Measured properties

composition	unit cell volume (experimental)
BaEr2NiO5 (Immm, 18 atoms per cell, diffraction)	243.6 Å³, or 13.53 Å³ per atom
Ca2CdPd2 (Immm, 10 atoms per cell, Guinier powder X-ray diffraction)	226.5 Å³, or 22.65 Å³ per atom
CsHgCl3 (perovskite, Pm-3m, 5 atoms per cell, cubic perovskite cell)	161.9 Å³, or 32.38 Å³ per atom
CuFeS2 (chalcopyrite, I-42d, Z = 4)	290.6 Å³, or 18.16 Å³ per atom
YP5O14 (Pnma, Z = 4, 296 K, diffraction)	990.7 Å³, or 12.38 Å³ per atom
Ba2NiC6O24N2H24 (P-1, Z = 1, 294 K, diffraction)	584.2 Å³, or 9.90 Å³ per atom
Y2C3 (Pu2C3 type, I-43d, 40 atoms per cell)	556.6 Å³, or 13.92 Å³ per atom
BaTiO3 (cubic, Pm-3m, Z = 1, above 120 C)	64.48 Å³, or 12.90 Å³ per atom
DyCu2Si2 (ThCr2Si2 type, I4/mmm, 10 atoms per cell, powder, 300 K, X-ray diffraction)	156.6 Å³, or 15.66 Å³ per atom
BaSn3 (hexagonal, P63/mmc, Z = 2, single crystal, 300 K, single-crystal X-ray diffraction)	249.2 Å³, or 31.16 Å³ per atom
Be (hcp, P63/mmc, 2 atoms per cell, 298 K)	16.12 Å³, or 8.06 Å³ per atom
PuSe (Fm-3m, 8 atoms per cell, 300 K)	192.6 Å³, or 24.07 Å³ per atom
CsAgH12C4S4N2O8 (C2/c, Z = 4, diffraction)	1527 Å³, or 11.93 Å³ per atom
Au2Pb (orthorhombic distorted Laves phase, Pbcn, Z = 8, 6.76 K, Pbcn setting, synchrotron powder X-ray diffraction)	493.4 Å³, or 20.56 Å³ per atom
C10H10Cl2N2Pt (P-1, 25 atoms per cell, 100 K, diffraction)	284.5 Å³, or 11.38 Å³ per atom
Cs2AgYCl6 (elpasolite (cubic K2NaAlF6 type), Fm-3m, 40 atoms per cell, powder X-ray diffraction)	1223 Å³, or 30.57 Å³ per atom
TeH12C4Se2Br4 (P21/c, 46 atoms per cell, 100 K, diffraction)	712.7 Å³, or 15.49 Å³ per atom
ZnCu3H6Cl2O6 (R-3m, hexagonal axes, Z = 3, 150 K, diffraction)	566.4 Å³, or 10.49 Å³ per atom
Cu (fcc, Fm-3m, 4 atoms per cell)	47.23 Å³, or 11.81 Å³ per atom
CoSi2 (CaF2 type, Fm-3m, Z = 4)	154.2 Å³, or 12.85 Å³ per atom
Cd3P2 (D5_9 type, P42/nmc, 40 atoms per cell)	946 Å³, or 23.65 Å³ per atom
BPO4 (low-quartz, P3121, 18 atoms per cell, prepared under high pressure)	171.8 Å³, or 9.55 Å³ per atom
CdS (zincblende, F-43m, 8 atoms per cell, 300 K)	197.1 Å³, or 24.64 Å³ per atom
Ti (hexagonal, P63/mmc, 2 atoms per cell)	35.33 Å³, or 17.67 Å³ per atom